Computed values

monoclinic Ag2HgGeS3Te [Cm, no. 8], +3% biaxial strain in the (001) plane
functional: optPBE-vdW
lowest q = 0 optical phonon frequency ν_opt (minus sign if imaginary): 10.80 cm-1

rhombohedral KScSe2 [R3m, no. 160], (11-20) surface, 5.9 Å film
functional: PET-MAD-S 1.6 (machine-learned potential)
surface energy σ: 0.63 J m⁻²

hexagonal CsGdO2 [P63/mmc, no. 194]
functional: r2SCAN
mean Cs Bader volume: 29.1 Å3
mean Gd Bader volume: 15.3 Å3
mean O Bader volume: 16.0 Å3

AgZn2GaO4 [I-42m]
functional: a photodiode's simulation (drift-diffusion, with HSE06's gap and carriers and r2SCAN's spectrum)
remark: for evenly absorbed light, since the calculation absorbs none
bandwidth (BW) as a photodiode: 0.34 GHz
saturation photocurrent per unit area: 53.9 A/cm²

orthorhombic Hf2ZrCo [Cmcm, no. 63]
functional: r2SCAN
nearest-neighbour bond length d(Hf–Co): 2.56 Å
nearest-neighbour bond length d(Zr–Co): 2.66 Å

defect chalcopyrite CdGa2S4 [I-4]
functional: r2SCAN
Cd-site Vzz: 4.45 ×10²¹ V/m²
EFG asymmetry parameter η at the Cd site: 0.00
S-site Vzz: -9.14 ×10²¹ V/m²
EFG asymmetry parameter η at the S site: 0.66
absolute value of eQV_zz/h at the sulfur nucleus: 15.3 MHz
position of the highest-frequency peak in the sulfur NQR spectrum: 8.20 MHz

trigonal NiPtGeO6 [P-31c, no. 163], at 300 K
functional: r2SCAN+U
upper cut-off frequency enclosing 50% of the integrated spectral thermal conductivity κ(ω): 67 cm-1
upper cut-off frequency enclosing 90% of the integrated spectral thermal conductivity κ(ω): 140 cm-1

triclinic Cu2PdO4 [P-1, no. 2]
functional: r2SCAN
shear modulus: 59.9 GPa
elastic modulus (E): 160 GPa
ν: 0.33
density: 6.72 g/cc
bulk modulus −V(∂P/∂V): 158 GPa
universal anisotropy index A^U: 0.83

triclinic C16H15N2O3P [P-1, no. 2]
functional: HSE06
calculated VBM–CBM gap: 3.67 eV

hexagonal Y3CuGeSe7 [P63, no. 173]
functional: AMSET without the carriers' screening of phonons (r2SCAN's bands fitted to HSE06's, with spin-orbit coupling)
Fröhlich scattering fraction for electrons in the impurity-free crystal at 900 K: 91 %
n-type power factor anisotropy at 900 K (AMSET, best-axis peak over worst-axis value at the same doping): 4.3
n-type PF_max at 900 K (AMSET, best axis): 10.6 μW/(cm K²)
electrical conductivity at an electron concentration of 10¹⁹ cm⁻³ and 900 K (AMSET): 11 S/cm
electron mobility at n = 10¹⁹ cm⁻³ and 900 K (AMSET): 7 cm²/(V s)

tetragonal Nb3Mo2C [P4/nmm, no. 129], no spin
functional: r2SCAN
E_form: -0.30 eV atom⁻¹

monoclinic Ba3PtAl10O20 [C2/m, no. 12]
functional: r2SCAN
effective mass mn* for electrons 3° away from the a axis: 48 m_e

Rb2SCl4 [I4/mmm], (312) surface
functional: r2SCAN+rVV10
surface energy σ: 0.21 J m⁻²

Sc2CuGa3 [P3m1]
functional: PBEsol
remark: without LO-TO splitting
maximum zone-center phonon frequency (no LO-TO splitting): 266 cm-1

monoclinic CoIn7Ga8Al16O48 [C2, no. 5]
functional: r2SCAN
density: 4.73 g/cc
decomposition energy (negative if stable): 124 meV atom⁻¹
energy of cohesion: 5.47 eV atom⁻¹

SrAl2O4 [C2], -1.5% biaxial strain in the (010) plane
functional: PBEsol
mean atomic volume: 13.5 Å^3/atom
lab value: unstrained SrAl2O4 (P21): volume = 13.71 Å³/atom (diffraction)

NaPbMoF6 [P-31c]
functional: r2SCAN+U
basal-plane hole effective mass: 4.2 m_e
mh* (∥ c): 2.5 m_e

SrCuPtGe2 [I-4m2]
functional: optB86b-vdW
remark: doubtful: it includes the strain energy of another functional's geometry
E_form: -0.58 eV atom⁻¹

rhombohedral dimolybdenum trioxide [R-3c, no. 167]
functional: r2SCAN
mean atomic volume: 10.4 Å^3/atom

tetragonal Ni8Pt [I4/mmm, no. 139]
functional: r2SCAN
DOS(EF) (with SOC): 1.21 per eV per atom
SOC-corrected cohesive energy: 4.66 eV atom⁻¹

hexagonal Ti4C2AsSe [P-6m2, no. 187]
functional: PBEsol+DMFT
long-time d-shell moment in the paramagnet (maximum over sites): 0.084 Bohr magnetons
instantaneous d-shell moment (maximum over sites): 1.558 Bohr magnetons
quasiparticle mass enhancement: 1.114

ZnF2(100) (P42/mnm)/NiWO4(010) (P2/c) interface
functional: r2SCAN+rVV10
ideal work of separation (W_sep): 0.671 J m⁻²
smallest cross-interface atomic separation: 2.01 Å
dipole-induced potential shift at the interface: 0.508 eV

kermesite (antimony oxysulfide), point defect F(S), site 2i at 0.49 0.21 0.81
functional: r2SCAN+rVV10 with HSE06 band edges
charge-state transition level (-/+) referenced to the VBM: 1.73 eV
charge-state transition level (-/+) under the CBM: 0.23 eV

orthorhombic silver gallium disulfide
functional: r2SCAN
energy above hull (E_hull): 0.0 meV atom⁻¹
energy of cohesion: 3.54 eV atom⁻¹
density: 4.65 g/cc
lab value: AgGaS2 (chalcopyrite, I-42d): density = 4.72 g/cm³ (X-ray)